Simulation summary

crystal & space group & system & experiment & method & remark & result \\
\hline
YbAu2 & P6/mmm & - & YbAu2 (I4/mmm): volume = 19.54 Å³/atom (diffraction) & PET-OMat-S (machine-learned potential) & - & V/N 21.1 Å3/atom \\
NH$_4$Fe(HAsO$_4$)$_2$ & No. 2 & - & - & r2SCAN+U & - & maximum spin moment within an atomic sphere 4.03 Bohr magnetons \\
intermetallic Ta$_4$Mo$_3$Rh & No. 47 & - & - & DFT (r2SCAN) & - & unscreened Drude plasma energy 4.99 eV; lowest unscreened intraband plasma energy over electric-field directions 4.70 eV; ħω of the lowest plasmon 23.35 eV; LSPR quality factor −ε′/ε″ (λ = 633 nm) 0.07; total solar absorptance of an opaque surface 37 %; luminous transmittance of a 10 nm thick film 14 % \\
intermetallic HfZrCu & No. 123 & - & - & DFT (r2SCAN) & - & main component V$_{zz}$ of the EFG tensor at Zr -1.46 ×10²¹ V/m²; η$_Q$(Zr) 0.00; modulus of the zirconium nuclear quadrupole coupling e²Qq/h 6.23 MHz; Zr NQR frequency ν$_{NQR}$ (highest line) 1.87 MHz \\
Cd$_2$(SeO$_3$)F$_2$ & No. 62 & - & - & DFT (r2SCAN) & - & splitting of the top two valence bands 0.00 eV \\
Ca(H2PO4)2·H2O & P-1 & (010) surface, ending in H over half a plane of O, H, O, H and O & - & r2SCAN+rVV10 & - & energy of filled surface states above the top of the valence band 0.25 eV; mean of the two principal surface stresses (tension positive) 0.3 N/m \\
FeC$_6$Ge$_2$N$_6$ & No. 147 & at 1 GPa & - & vdW-DF-C09 & doubtful: the cells may differ in a second way, such as a distortion that only some of them made, so their differences needn't come from the stated change & calculated min. direct gap 3.838 eV \\
monoclinic Cu$_2$SiS$_3$ & - & antisite silicon on the sulfur sublattice (SiS), 4a site (0.39, 0.08, 0.14), most favorable growth conditions for the defect & - & r2SCAN with HSE06 band edges & further charges may be stable & formation energy in the -2 charge state with the Fermi level at the valence band maximum 4.44 eV \\